{"formula": "Ge4La2MnNi", "sg": "Amm2", "xc": "r2SCAN meta-GGA", "single-crystal elastic constant C11 [GPa]": 133, "single-crystal elastic constant C12 [GPa]": 46.0, "single-crystal elastic constant C13 [GPa]": 74.9, "single-crystal elastic constant C22 [GPa]": 125, "single-crystal elastic constant C23 [GPa]": 69.2, "single-crystal elastic constant C33 [GPa]": 136}
{"formula": "Ga2O5Sr2", "sg": "Pbca", "case": "at T = 600 K", "xc": "r2SCAN meta-GGA", "lattice thermal conductivity along the a axis [W/m·K]": 1.4, "b-axis lattice thermal conductivity [W/m·K]": 1.2, "lattice part of the thermal conductivity along c [W/m·K]": 1.8}
{"formula": "FeSc6Zn5", "sg": "Immm", "xc": "r2SCAN meta-GGA", "volume dependence of the magnetic moment, ∂ln m/∂ln V": 2.68, "B [GPa]": 79.5}
{"formula": "GdLiS2", "sg": "R-3m", "case": "fixed GdInS2 cell", "xc": "HSE06 hybrid DFT", "largest local spin magnetic moment μ_spin [Bohr magnetons]": 6.866}
{"formula": "O3SbSr", "sg": "C2/m", "xc": "r2SCAN meta-GGA", "K_0 [GPa]": 142}
{"formula": "BiO3Rh", "sg": "C2/m", "xc": "r2SCAN shifted to the HSE06 gap", "zero-frequency electronic refractive index": 2.79, "ε_∞": 7.78, "real refractive index (589 nm)": 3.23, "long-wavelength birefringence": 0.581, "birefringence Δn at 589 nm": 1.268, "direct absorption onset at α = 1 μm⁻¹ [eV]": 2.28}
{"formula": "Cl8Cs2Mn3", "sg": "C2/m", "xc": "r2SCAN+U+rVV10", "net magnetic moment μ [μ_B/atom]": 0.00}
{"formula": "CrO6ScTe", "sg": "P-31c", "xc": "r2SCAN+U", "u_rms of O along c at 298 K [angstrom]": 0.072, "rms displacement of O perpendicular to c at 298 K [angstrom]": 0.068}
{"formula": "calcium selenate", "sg": "P2_1/c", "xc": "r2SCAN shifted to the HSE06 gap", "zero-frequency electronic refractive index": 1.69, "ε_∞": 2.87, "real refractive index (589 nm)": 1.71, "long-wavelength birefringence": 0.048, "birefringence Δn at 589 nm": 0.050, "Abbe's number": 56}
{"formula": "rock-salt KBr", "sg": "Fm-3m", "experimental value": "volume 35.69 Å³/atom (diffraction)", "xc": "r2SCAN+D4", "atomic volume [Å3/atom]": 35.6}
{"formula": "Rb2PdF6", "sg": "Fm-3m", "xc": "r2SCAN meta-GGA", "specific heat at constant volume at 298 K [kJ/(kg K)]": 0.491}
{"formula": "Be3Au on amorphous Al2O3", "xc": "r2SCAN with HSE06 band edges", "remark": "a learned potential made the glass; doubtful", "E_F − E_v at the interface [eV]": 4.385}
{"formula": "F12NiP2", "sg": "P-1", "xc": "r2SCAN+U+rVV10", "E_form [eV/atom]": -2.68}
{"formula": "Ni5Pt7", "sg": "Cmmm", "xc": "r2SCAN meta-GGA", "3d-projected local density of states at the Fermi level per eV per nickel atom": 1.17, "5d-projected local density of states at the Fermi level per eV per platinum atom": 0.71}
{"formula": "Ag2F5", "sg": "P-1", "case": "F 1s core level, reference: LiF, in space group 225", "xc": "r2SCAN meta-GGA", "shift in binding energy [eV]": -0.12, "initial-state core-level shift [eV]": 2.68, "final-state part of the XPS binding energy shift [eV]": -2.80}
{"formula": "4H-aluminum nitride", "sg": "P6_3mc", "case": "Be substituting for Al, 2b site (1/3, 2/3, 0.25), under the growth conditions most favorable for the defect", "xc": "r2SCAN with HSE06 band edges", "remark": "further charges may be stable", "E_form at the VBM (q = +3) [eV]": 2.71, "E_form at the VBM (q = +2) [eV]": 3.00, "E_form at the VBM (q = +1) [eV]": 3.29, "E_form at the VBM (q = 0) [eV]": 2.42, "E_form at the VBM (q = -1) [eV]": 3.86}
{"formula": "Na2Zn2Al", "sg": "Immm", "xc": "r2SCAN meta-GGA", "E_form [eV/atom]": -0.01}
{"formula": "MnNi2O8Pt", "sg": "P2/m", "case": "at T = 600 K", "xc": "r2SCAN+U", "remark": "metallic, and in good metals electrons carry most of the heat; the lattice part leaves out scattering by electrons, so may be too high", "lattice thermal conductivity along the a axis [W/m·K]": 6.2, "b-axis lattice thermal conductivity [W/m·K]": 9.9, "lattice part of the thermal conductivity along c [W/m·K]": 7.2}
{"formula": "AlTaV", "sg": "Imma", "xc": "r2SCAN meta-GGA", "length of lattice vector a [angstrom]": 4.965, "unit cell dimension b [angstrom]": 5.080, "cell length c [angstrom]": 7.311, "calculated density [g/cm3]": 9.323, "nearest-neighbor distance averaged over all atoms [angstrom]": 2.653, "average distance d_avg from Al to the 12 nearest atoms [angstrom]": 2.754}
{"formula": "BaMnP2Se8", "sg": "P-3", "xc": "r2SCAN+rVV10", "EFG tensor eigenvalue V_zz for Ba [×10²¹ V/m²]": 0.30, "EFG asymmetry (Ba)": 0.00, "unsigned quadrupole coupling constant (QCC) of Ba [MHz]": 1.70, "highest nuclear quadrupole resonance frequency of barium [MHz]": 0.851, "EFG tensor eigenvalue V_zz for Mn [×10²¹ V/m²]": -0.68, "EFG asymmetry (Mn)": 0.00}
{"formula": "orthorhombic LaAsTe (101)/cubic GeTe (100)", "xc": "r2SCAN+rVV10 with HSE06 band edges", "CBO (film − the substrate) [eV]": 0.10}
{"formula": "AlInNi2Pd2Ti2", "sg": "P-4m2", "case": "neutral Ni on the In site, 32-atom supercell", "xc": "r2SCAN-L", "remark": "doubtful: the average over energy may be far from the value at the Fermi level itself, and can even change the other way", "average DOS within approximately ±0.4 eV of the Fermi level [states/eV per atom]": 0.792}
{"formula": "Ca3O8Ta2", "sg": "R-3m", "xc": "MACE-MPA-0 (machine-learned potential)", "lowest q = 0 optical phonon frequency ν_opt (minus sign if imaginary) [1/cm]": -66.20}
{"formula": "Cl6Ge2LiTl", "sg": "C2/c", "xc": "r2SCAN+rVV10", "Ge–Cl nearest-neighbor distance [angstrom]": 2.35, "Li–Cl nearest-neighbor distance [angstrom]": 2.44, "Tl–Cl nearest-neighbor distance [angstrom]": 3.20}
{"formula": "Y6NiGe2", "sg": "P-62m", "xc": "r2SCAN meta-GGA", "mean Bader basin volume V_Bader of Y [Å^3]": 19.8, "mean Bader basin volume V_Bader of Ni [Å^3]": 34.2, "mean Bader basin volume V_Bader of Ge [Å^3]": 36.9}
{"formula": "ordered Cd0.5Zn0.5Se", "sg": "R3m", "xc": "r2SCAN+rVV10", "F_vib(50 K) [meV/atom]": 24, "F_vib(100 K) [meV/atom]": 18, "F_vib(200 K) [meV/atom]": -7, "F_vib(298 K) [meV/atom]": -43, "F_vib(600 K) [meV/atom]": -197, "F_vib(1000 K) [meV/atom]": -461}
{"formula": "Br7Cl5Sr6", "sg": "Amm2", "xc": "r2SCAN+rVV10", "electron effective mass for density of states calculations [m₀]": 0.41, "effective density of states in the conduction band at 300 K [cm⁻³]": 6.6e+18, "energy separation to the next conduction band [eV]": 0.37, "m_h [m₀]": 5.6, "density of states effective mass of holes [m₀]": 4.2, "hole effective density of states (Nv) at 300 K [cm⁻³]": 2.2e+20}
{"formula": "SSeTe2Zr2", "sg": "Pm", "case": "sheet, N = 4 layers", "xc": "r2SCAN+D3(BJ)", "cleavage energy [J m⁻²]": 0.37}
{"formula": "LiBeP", "sg": "P4/nmm", "case": "+1.5% uniaxial strain along [001]", "xc": "DFT (PBEsol)", "lowest q = 0 optical phonon frequency ν_opt (minus sign if imaginary) [1/cm]": 195.5, "isotropic average of the lattice thermal conductivity tensor at 300 K [W/m·K]": 9.219, "κ_L perpendicular to c at 300 K [W/m·K]": 11.59, "mean phonon thermal conductivity κ_ph at 300 K, excluding phonon-isotope scattering [W/m·K]": 9.320}
{"formula": "Cu2Zn3", "sg": "Fdd2", "xc": "r2SCAN meta-GGA", "ε″ (interband, 3 eV)": 14, "ε″ (interband, 5 eV)": 4.8}
{"formula": "CSi7", "sg": "Amm2", "case": "shear strain of +2.25% between the [100] and [001] directions", "xc": "DFT (PBEsol)", "lowest q = 0 optical phonon frequency ν_opt (minus sign if imaginary) [1/cm]": 82.95}
{"formula": "Au5InZn2", "sg": "Cmmm", "xc": "r2SCAN meta-GGA", "optical reflectivity R at 450 nm [%]": 70, "optical reflectivity R at 550 nm [%]": 74, "optical reflectivity R at 633 nm [%]": 75, "optical reflectivity R at 650 nm [%]": 76}